Simulation summary

| formula | symmetry | case | functional | remark | result | observed |
|---|---|---|---|---|---|---|
| YAG (YAG) | Ia$\bar{3}$d | Zr replacing Y, at the defect's most favorable μ limit | r2SCAN with HSE06 band edges | - | defect formation enthalpy with the Fermi energy at midgap -1.06 eV | - |
| PtPd$_6$Rh | P4/mmm | - | DFT (r2SCAN) | - | Fermi-level DOS projected onto Rh 4d orbitals (per eV per Rh atom) 1.53; Fermi-level DOS projected onto Pd 4d orbitals (per eV per Pd atom) 1.09; Fermi-level DOS projected onto Pt 5d orbitals (per eV per Pt atom) 1.28 | - |
| Zn$_{11}$Sr$_3$ | Immm | - | rev-vdW-DF2 | - | density of states within about 0.4 eV of the Fermi energy 0.414 states/eV per atom | - |
| PdK$_2$P$_2$ | Cmcm | at T = 300 K | r2SCAN+rVV10 | - | phonon frequency below which 50% of the heat is carried for a grain size of 100 nm 46 cm-1; phonon frequency below which 90% of the heat is carried for a grain size of 100 nm 134 cm-1 | - |
| Mg$_3$Y$_2$Si$_2$ | P$\bar{1}$ | - | DFT (r2SCAN) | - | cell volume per atom 22 Å³/atom | - |
| Ni$_3$FeMo$_6$N$_2$ | P2$_1$ | - | DFT (r2SCAN) | - | (ρλ)_max (worst transport axis) 39.0 ×10⁻¹⁶ Ω m²; spin polarization P of the electric current 20 % | - |
| bilayer strontium ruthenate | I4/mmm | biaxial ε$_∥$ = -1%, (110) plane | DFT (r2SCAN) | - | cell volume per atom 13 Å³/atom | unstrained Sr3Ru2O7 (I4/mmm): volume 12.96 Å³/atom (diffraction) |
| Co$_2$NiNaF$_8$ | Cmmm | - | r2SCAN+U | - | volume magnetization μ$_{0M}$ 0.42 T | - |
| B3 zinc oxide | - | Cl replacing O, at the defect's most favorable μ limit | r2SCAN with HSE06 band edges | further charges may be stable | formation energy at the VBM for charge state +1 -1.44 eV | - |
| InCu$_3$Au$_2$ | P$\bar{6}$2m | - | PET-OMat-S (machine-learned potential) | - | cell volume per atom 16 Å³/atom | - |
| bixbyite In2O3 | Ia-3 | - | DFT (r2SCAN) | - | average vibrational frequency of the indium atoms 175 cm-1; average vibrational frequency of the oxygen atoms 429 cm-1 | - |
| Ru$_2$MoNb$_3$ | Cmmm | biaxial ε$_∥$ = -0.75%, (001) plane | DFT (r2SCAN) | - | distance from niobium to the furthest atom in its first coordination sphere 3.205 Å; out-of-plane strain normal to (001) 0.682 % | - |